Computed values

According to G0W0 from r2SCAN, Na2TiO3 (P21/c) (gap: G0W0, wavelength: 278, thickness: 500) has a theoretical E_g (G0W0, target gap for shifting the spectrum) of 6.42 eV.

At the PET-OMat-S (machine-learned potential) level, w-BN (P63mc) shows an average volume per atom of 6.0 Å³/atom. When BN (F-43m) is measured, the volume is 5.91 Å³/atom (diffraction).

According to DFT-PBE, NbCO₄ (Cmm2, No. 35) has a clamped-ion dielectric permittivity ε(∞) of 3.84, a frequency of the softest optical mode at the Brillouin-zone center of 91 1/cm, a highest zone-centre phonon wavenumber with the longitudinal-optical (LO) correction of 1740 1/cm, a combined spectral width of the hyperbolic regions of 689 1/cm and a lowest IR-active phonon frequency of 91 1/cm.

At the DFT-r2SCAN level, PtNa₂H₆ (Fm3̄m, No. 225) shows a mass density of 4.30 g cm⁻³, an energy relative to competing phases of -87 meV/atom and a cohesive energy of the solid of 2.86 eV per atom.